{"formula": "Ni3O4", "sg": "Cmmm, orthorhombic", "case": "at 600 K", "xc": "r2SCAN+U", "lattice contribution to the thermal conductivity [W m-1 K-1]": 11, "isotopically pure lattice thermal conductivity [W m-1 K-1]": 11, "lattice thermal conductivity including grain-boundary scattering (100 nm grains) [W m-1 K-1]": 7.5, "lattice thermal diffusivity (D_lat) [mm²/s]": 2.8, "isochoric volumetric heat capacity [MJ/(m³ K)]": 3.84, "mode-heat-capacity-weighted average anharmonic linewidth as a percentage of frequency": 2.4}
{"formula": "SnTeSe4", "sg": "C2/m, monoclinic", "case": "at 600 K", "xc": "r2SCAN+rVV10", "phonon thermal conductivity along the a axis [W m-1 K-1]": 0.64, "κ_lat (b axis) [W m-1 K-1]": 2.7, "lattice thermal conductivity along the c axis [W m-1 K-1]": 2.5}
{"formula": "Pt3Rb2S4", "sg": "Fmmm, orthorhombic", "case": "at 600 K", "xc": "r2SCAN+rVV10", "phonon thermal conductivity along the a axis [W m-1 K-1]": 1.7, "κ_lat (b axis) [W m-1 K-1]": 1.5, "lattice thermal conductivity along the c axis [W m-1 K-1]": 0.31}
{"formula": "VNb6Rb2Cl18", "sg": "R-3, rhombohedral", "case": "at 300 K", "xc": "r2SCAN+U", "phonon thermal conductivity along the a axis [W m-1 K-1]": 1.2, "κ_lat (b axis) [W m-1 K-1]": 1.2, "lattice thermal conductivity along the c axis [W m-1 K-1]": 1.3}
{"formula": "Bi2Sr2O5", "sg": "P2_1/m, monoclinic", "case": "at 600 K", "xc": "r²SCAN", "lattice contribution to the thermal conductivity [W m-1 K-1]": 1.7, "isotopically pure lattice thermal conductivity [W m-1 K-1]": 1.7, "lattice thermal conductivity including grain-boundary scattering (100 nm grains) [W m-1 K-1]": 1.3, "lattice thermal diffusivity (D_lat) [mm²/s]": 0.80, "isochoric volumetric heat capacity [MJ/(m³ K)]": 2.09, "mode-heat-capacity-weighted average anharmonic linewidth as a percentage of frequency": 6.7}
{"formula": "Mg2RhIrO8", "sg": "Cmmm", "case": "at 600 K", "xc": "r²SCAN", "lattice contribution to the thermal conductivity [W m-1 K-1]": 11, "isotopically pure lattice thermal conductivity [W m-1 K-1]": 11, "lattice thermal conductivity including grain-boundary scattering (100 nm grains) [W m-1 K-1]": 7.9, "lattice thermal diffusivity (D_lat) [mm²/s]": 3.1, "isochoric volumetric heat capacity [MJ/(m³ K)]": 3.51, "mode-heat-capacity-weighted average anharmonic linewidth as a percentage of frequency": 2.8}
{"formula": "dysprosium orthovanadate (DyVO4)", "sg": "I4_1/a, tetragonal", "case": "at 300 K", "xc": "r²SCAN", "phonon thermal conductivity along the a axis [W m-1 K-1]": 7.1, "κ_lat (b axis) [W m-1 K-1]": 7.1, "lattice thermal conductivity along the c axis [W m-1 K-1]": 5.9}
{"formula": "IrTaSi", "sg": "F-43m, cubic", "case": "at 300 K", "xc": "r²SCAN", "lattice contribution to the thermal conductivity [W m-1 K-1]": 50, "isotopically pure lattice thermal conductivity [W m-1 K-1]": 50, "lattice thermal conductivity including grain-boundary scattering (100 nm grains) [W m-1 K-1]": 19, "lattice thermal diffusivity (D_lat) [mm²/s]": 23, "isochoric volumetric heat capacity [MJ/(m³ K)]": 2.18, "mode-heat-capacity-weighted average anharmonic linewidth as a percentage of frequency": 0.27}
{"formula": "La2OC2N4", "sg": "C2/c, monoclinic", "case": "at 600 K", "xc": "r²SCAN", "lattice contribution to the thermal conductivity [W m-1 K-1]": 1.9, "isotopically pure lattice thermal conductivity [W m-1 K-1]": 1.9, "lattice thermal conductivity including grain-boundary scattering (100 nm grains) [W m-1 K-1]": 1.6, "lattice thermal diffusivity (D_lat) [mm²/s]": 0.74, "isochoric volumetric heat capacity [MJ/(m³ K)]": 2.54, "mode-heat-capacity-weighted average anharmonic linewidth as a percentage of frequency": 6.3}
{"formula": "Rb2TiP2", "sg": "Ibam", "case": "at 600 K", "xc": "r2SCAN+rVV10", "lattice contribution to the thermal conductivity [W m-1 K-1]": 1.0, "isotopically pure lattice thermal conductivity [W m-1 K-1]": 1.0, "lattice thermal conductivity including grain-boundary scattering (100 nm grains) [W m-1 K-1]": 0.96, "lattice thermal diffusivity (D_lat) [mm²/s]": 0.80, "isochoric volumetric heat capacity [MJ/(m³ K)]": 1.30, "mode-heat-capacity-weighted average anharmonic linewidth as a percentage of frequency": 7.0}
{"formula": "MoHoB4", "sg": "Pbam, orthorhombic", "case": "at 600 K", "xc": "r²SCAN", "lattice contribution to the thermal conductivity [W m-1 K-1]": 13, "isotopically pure lattice thermal conductivity [W m-1 K-1]": 13, "lattice thermal conductivity including grain-boundary scattering (100 nm grains) [W m-1 K-1]": 6.5, "lattice thermal diffusivity (D_lat) [mm²/s]": 3.6, "isochoric volumetric heat capacity [MJ/(m³ K)]": 3.49, "mode-heat-capacity-weighted average anharmonic linewidth as a percentage of frequency": 1.0}
{"formula": "BaMnB2O6", "sg": "R-3, rhombohedral", "case": "at 300 K", "xc": "r2SCAN+U", "phonon thermal conductivity along the a axis [W m-1 K-1]": 8.4, "κ_lat (b axis) [W m-1 K-1]": 8.4, "lattice thermal conductivity along the c axis [W m-1 K-1]": 3.3}
{"formula": "Ca2MnN3", "sg": "P-1", "case": "at 300 K", "xc": "r²SCAN", "lattice contribution to the thermal conductivity [W m-1 K-1]": 4.3, "isotopically pure lattice thermal conductivity [W m-1 K-1]": 4.3, "lattice thermal conductivity including grain-boundary scattering (100 nm grains) [W m-1 K-1]": 3.4, "lattice thermal diffusivity (D_lat) [mm²/s]": 1.8, "isochoric volumetric heat capacity [MJ/(m³ K)]": 2.38, "mode-heat-capacity-weighted average anharmonic linewidth as a percentage of frequency": 2.1}
{"formula": "Sn3Ca2O8", "sg": "P6_3mc, hexagonal", "case": "at 300 K", "xc": "r²SCAN", "phonon thermal conductivity along the a axis [W m-1 K-1]": 7.5, "κ_lat (b axis) [W m-1 K-1]": 7.5, "lattice thermal conductivity along the c axis [W m-1 K-1]": 4.4}
{"formula": "TlMnAs3S6", "sg": "P31c", "case": "at 300 K", "xc": "r²SCAN", "lattice contribution to the thermal conductivity [W m-1 K-1]": 0.84, "isotopically pure lattice thermal conductivity [W m-1 K-1]": 0.85, "lattice thermal conductivity including grain-boundary scattering (100 nm grains) [W m-1 K-1]": 0.77, "lattice thermal diffusivity (D_lat) [mm²/s]": 0.54, "isochoric volumetric heat capacity [MJ/(m³ K)]": 1.55, "mode-heat-capacity-weighted average anharmonic linewidth as a percentage of frequency": 3.8}
{"formula": "InGeTe3", "sg": "R-3, rhombohedral", "case": "at 300 K", "xc": "r2SCAN+rVV10", "lattice contribution to the thermal conductivity [W m-1 K-1]": 1.7, "isotopically pure lattice thermal conductivity [W m-1 K-1]": 1.7, "lattice thermal conductivity including grain-boundary scattering (100 nm grains) [W m-1 K-1]": 1.2, "lattice thermal diffusivity (D_lat) [mm²/s]": 1.4, "isochoric volumetric heat capacity [MJ/(m³ K)]": 1.26, "mode-heat-capacity-weighted average anharmonic linewidth as a percentage of frequency": 2.7, "lab value": "thermal conductivity = 1.083 W/(m K) (polycrystal, 300 K, less the electrons' part, total conductivity less the Wiedemann-Franz electronic part)"}
{"formula": "Mg2CdZnS4", "sg": "I-42m", "case": "at 300 K", "xc": "r²SCAN", "phonon thermal conductivity along the a axis [W m-1 K-1]": 11, "κ_lat (b axis) [W m-1 K-1]": 11, "lattice thermal conductivity along the c axis [W m-1 K-1]": 8.2}
{"formula": "WTeSe", "sg": "P-6m2, hexagonal", "case": "at 300 K", "xc": "r2SCAN+rVV10", "phonon thermal conductivity along the a axis [W m-1 K-1]": 34, "κ_lat (b axis) [W m-1 K-1]": 34, "lattice thermal conductivity along the c axis [W m-1 K-1]": 1.3}
{"formula": "ErAgW2O8", "sg": "C2/m", "case": "at 600 K", "xc": "r²SCAN", "phonon thermal conductivity along the a axis [W m-1 K-1]": 1.1, "κ_lat (b axis) [W m-1 K-1]": 1.1, "lattice thermal conductivity along the c axis [W m-1 K-1]": 1.1}
{"formula": "TiSrGeO5", "sg": "P2_1/c, monoclinic", "case": "at 300 K", "xc": "r²SCAN", "lattice contribution to the thermal conductivity [W m-1 K-1]": 4.0, "isotopically pure lattice thermal conductivity [W m-1 K-1]": 4.0, "lattice thermal conductivity including grain-boundary scattering (100 nm grains) [W m-1 K-1]": 3.2, "lattice thermal diffusivity (D_lat) [mm²/s]": 1.6, "isochoric volumetric heat capacity [MJ/(m³ K)]": 2.44, "mode-heat-capacity-weighted average anharmonic linewidth as a percentage of frequency": 2.6}
{"formula": "TlV3O8", "sg": "P21/m", "case": "at 300 K", "xc": "r²SCAN", "phonon thermal conductivity along the a axis [W m-1 K-1]": 1.7, "κ_lat (b axis) [W m-1 K-1]": 1.3, "lattice thermal conductivity along the c axis [W m-1 K-1]": 0.46}
{"formula": "HfCu4S4", "sg": "I-42m, tetragonal", "case": "at 300 K", "xc": "r²SCAN", "lattice contribution to the thermal conductivity [W m-1 K-1]": 1.3, "isotopically pure lattice thermal conductivity [W m-1 K-1]": 1.3, "lattice thermal conductivity including grain-boundary scattering (100 nm grains) [W m-1 K-1]": 0.95, "lattice thermal diffusivity (D_lat) [mm²/s]": 0.64, "isochoric volumetric heat capacity [MJ/(m³ K)]": 2.10, "mode-heat-capacity-weighted average anharmonic linewidth as a percentage of frequency": 6.2}
{"formula": "Al10Mn3", "sg": "P6_3/mmc, hexagonal", "case": "at 300 K", "xc": "r²SCAN", "remark": "metallic, and in good metals electrons carry most of the heat; the lattice part leaves out scattering by electrons, so may be too high", "phonon thermal conductivity along the a axis [W m-1 K-1]": 5.9, "κ_lat (b axis) [W m-1 K-1]": 5.9, "lattice thermal conductivity along the c axis [W m-1 K-1]": 6.0}
{"formula": "Mn2Fe(PO4)3", "sg": "C2/c", "case": "at 300 K", "xc": "r2SCAN+U", "lattice contribution to the thermal conductivity [W m-1 K-1]": 1.6, "isotopically pure lattice thermal conductivity [W m-1 K-1]": 1.6, "lattice thermal conductivity including grain-boundary scattering (100 nm grains) [W m-1 K-1]": 1.5, "lattice thermal diffusivity (D_lat) [mm²/s]": 0.69, "isochoric volumetric heat capacity [MJ/(m³ K)]": 2.31}
{"formula": "WTbB4", "sg": "Pbam, orthorhombic", "case": "at 600 K", "xc": "r²SCAN", "phonon thermal conductivity along the a axis [W m-1 K-1]": 15, "κ_lat (b axis) [W m-1 K-1]": 13, "lattice thermal conductivity along the c axis [W m-1 K-1]": 18}
{"formula": "clinoenstatite (MgSiO3)", "sg": "P21/c", "case": "at 600 K", "xc": "r²SCAN", "phonon thermal conductivity along the a axis [W m-1 K-1]": 4.5, "κ_lat (b axis) [W m-1 K-1]": 4.1, "lattice thermal conductivity along the c axis [W m-1 K-1]": 6.2}
{"formula": "perovskite NGO", "case": "at 600 K", "xc": "r²SCAN", "lattice contribution to the thermal conductivity [W m-1 K-1]": 3.3, "isotopically pure lattice thermal conductivity [W m-1 K-1]": 3.4, "lattice thermal conductivity including grain-boundary scattering (100 nm grains) [W m-1 K-1]": 2.7, "lattice thermal diffusivity (D_lat) [mm²/s]": 0.99, "isochoric volumetric heat capacity [MJ/(m³ K)]": 3.36, "mode-heat-capacity-weighted average anharmonic linewidth as a percentage of frequency": 5.6}
{"formula": "HfB2O5", "sg": "P2_1/c, monoclinic", "case": "at 600 K", "xc": "r²SCAN", "phonon thermal conductivity along the a axis [W m-1 K-1]": 6.3, "κ_lat (b axis) [W m-1 K-1]": 6.1, "lattice thermal conductivity along the c axis [W m-1 K-1]": 6.9}
{"formula": "IrSnCaO6", "sg": "P-31c, trigonal", "case": "at 600 K", "xc": "r²SCAN", "lattice contribution to the thermal conductivity [W m-1 K-1]": 3.6, "isotopically pure lattice thermal conductivity [W m-1 K-1]": 3.6, "lattice thermal conductivity including grain-boundary scattering (100 nm grains) [W m-1 K-1]": 2.9, "lattice thermal diffusivity (D_lat) [mm²/s]": 1.2, "isochoric volumetric heat capacity [MJ/(m³ K)]": 2.88, "mode-heat-capacity-weighted average anharmonic linewidth as a percentage of frequency": 3.2}
{"formula": "SrMgSi", "sg": "Pnma", "case": "at 300 K", "xc": "r²SCAN", "phonon thermal conductivity along the a axis [W m-1 K-1]": 3.6, "κ_lat (b axis) [W m-1 K-1]": 4.6, "lattice thermal conductivity along the c axis [W m-1 K-1]": 2.8}
{"formula": "tristrontium dibismuthide (Sr3Bi2)", "sg": "R-3, rhombohedral", "case": "at 300 K", "xc": "r2SCAN+rVV10", "remark": "metallic, and in good metals electrons carry most of the heat; the lattice part leaves out scattering by electrons, so may be too high", "lattice contribution to the thermal conductivity [W m-1 K-1]": 0.96, "isotopically pure lattice thermal conductivity [W m-1 K-1]": 0.96, "lattice thermal conductivity including grain-boundary scattering (100 nm grains) [W m-1 K-1]": 0.70, "lattice thermal diffusivity (D_lat) [mm²/s]": 0.93, "isochoric volumetric heat capacity [MJ/(m³ K)]": 1.03, "mode-heat-capacity-weighted average anharmonic linewidth as a percentage of frequency": 1.8}
{"formula": "ZnCaSrP2", "sg": "Cmc2_1, orthorhombic", "case": "at 600 K", "xc": "r²SCAN", "phonon thermal conductivity along the a axis [W m-1 K-1]": 2.2, "κ_lat (b axis) [W m-1 K-1]": 1.2, "lattice thermal conductivity along the c axis [W m-1 K-1]": 1.5}